First-principles data

## amorphous Al82Zr18 oxide
r2SCAN+rVV10 results
remark: a learned potential made the glass
mean Born effective charge (BEC) on aluminum atoms: 2.86 e
mean Born effective charge (BEC) on oxygen atoms: -2.00 e
mean Born effective charge (BEC) on zirconium atoms: 4.64 e

## double perovskite Tb2NiMnO6
Boltzmann equation in r2SCAN+U results
remark: without scattering by spins
r2SCAN+U Boltzmann-transport phonon thermal conductivity anisotropy factor (highest/lowest direction) at T = 300 K: 1.18
lowest directional κ_L at 300 K (r2SCAN+U, phonon BTE): 6.91 W/mK
average lattice thermal conductivity at 300 K from the Boltzmann transport equation with r2SCAN+U: 7.39 W/mK
orientationally averaged lattice contribution to the thermal conductivity for a crystallite size of 50 nm at 300 K (DFT+U, r2SCAN functional): 3.6 W/mK

## RhSn2 (Fm-3m, cubic), +2% biaxial strain in the (001) plane
PET-MAD-S 1.6 (machine-learned potential) results
atomic volume: 21.6 Å³/atom
lab value: unstrained RhSn2 (I4/mcm): volume 19.25 Å³/atom (diffraction)

## Ba2Mg(OH)6 (P21/c, monoclinic)
r2SCAN shifted to the HSE06 gap results
refractive index n (λ → ∞): 1.69
optical dielectric constant: 2.86
refractive index at 589 nm: 1.71
long-wavelength refractive-index anisotropy: 0.017
birefringence at 589 nm: 0.017
Abbe number V_d: 59